Computed values

With G₀W₀@r2SCAN, we obtain for In2Na2GeS6 (space group Cc) (geometry: r2SCAN-rVV10) a calculated E_gap of 4.05 eV. Measurements on In2Na2GeS6 (Cc) find a band gap of 3.17 eV (powder, 298 K, UV-vis diffuse reflectance).
Calculations on InPd2Sr (space group P6_3/mmc) with DFT (r2SCAN) yield a calculated E_gap of 0.00 eV.
Calculations on Zn3AlO4 (space group I-42m) with HISS yield a calculated E_gap of 0.00 eV.
Calculations on InN (space group P-6m2) with hybrid DFT (HSE06) yield a calculated E_gap of 0.00 eV. In experiments on InN (phase not stated), the band gap is 0.7 eV (298 K, low doping, approximate).
Calculations on Al3ScAsS3 (space group Immm) with hybrid DFT (HSE06) yield a calculated E_gap of 0.00 eV.
With DFT (PBEsol), we obtain for PtCoSi (space group P6_3/mmc) a calculated E_gap of 0.00 eV.
With DFT (r2SCAN), we obtain for UCo2N2 (space group P4mm) a calculated E_gap of 0.00 eV.
Calculations on InSiSe3 (space group R-3) with G0W0 with spin-orbit coupling yield a calculated E_gap of 1.88 eV.
With hybrid DFT (HSE06), we obtain for B3N2P (space group Imm2) a calculated E_gap of 1.48 eV.
Calculations on ZnCd2Hg2Se5 (space group I-4m2) with r2SCAN+rVV10 yield a calculated E_gap of 0.28 eV.
Calculations on BiSc2RuO8 (space group Cmmm) with hybrid DFT (HSE06) yield a calculated E_gap of 1.56 eV.
Calculations on chalcopyrite ZnGeAs2 (ε_biax = +3.6% in the (001) plane) with hybrid DFT (HSE06) yield a calculated E_gap of 0.56 eV. Measurements on unstrained ZnGeAs2 (chalcopyrite, I-42d) find a band gap of 1.16 eV.
Calculations on VRb5O4F2 (space group Amm2) with hybrid DFT (HSE06) yield a calculated E_gap of 5.18 eV.
With hybrid DFT (HSE06), we obtain for PdLa4Se2S (space group P2/m) a calculated E_gap of 0.00 eV.
With GLLB-SC, we obtain for C12H4P2Se2 (space group P-1) (at 2 GPa) a calculated E_gap of 0.99 eV.
Calculations on Bi2Te3-type In2Te3 (space group R-3m) (uniaxially strained by +2.4% along [0001]) with r2SCAN-L yield a calculated E_gap of 0.00 eV. Experimentally, unstrained In2Te3 (F-43m) has a band gap of 1.0 eV (298 K).
With hybrid DFT (HSE06), we obtain for Pd5Te7 (space group C2/m) a calculated E_gap of 0.00 eV.
With hybrid DFT (HSE06), we obtain for Cu5Cr2O18P4 (space group C2) a calculated E_gap of 2.92 eV.
Calculations on α-Bi with DFT (r2SCAN) yield a calculated E_gap of 0.00 eV. In experiments on it, the smallest direct gap is 0.01 eV (0 K, L-point gap of a semimetal, indirect band overlap).
Calculations on Ru3Hf3GeSi2 (space group P-62m) with DFT (r2SCAN) yield a calculated E_gap of 0.00 eV.
With HISS, we obtain for the (101) facet of Cu4Ni2Ca (space group I4/mmm) (film 11.3 angstroms in thickness) a calculated E_gap of 0.00 eV.
Calculations on AlGa2Te3 (space group C2/m) with HSE06+D3 yield a calculated E_gap of 1.95 eV.
With hybrid DFT (HSE06), we obtain for YbRbSe2 (space group R-3m) (using the RbEuSe2 cell parameters) (remark: 4f levels left out) a calculated E_gap of 3.10 eV.
Calculations on KNaC2N2 (space group C2/c) with hybrid DFT (HSE06) yield a calculated E_gap of 6.34 eV.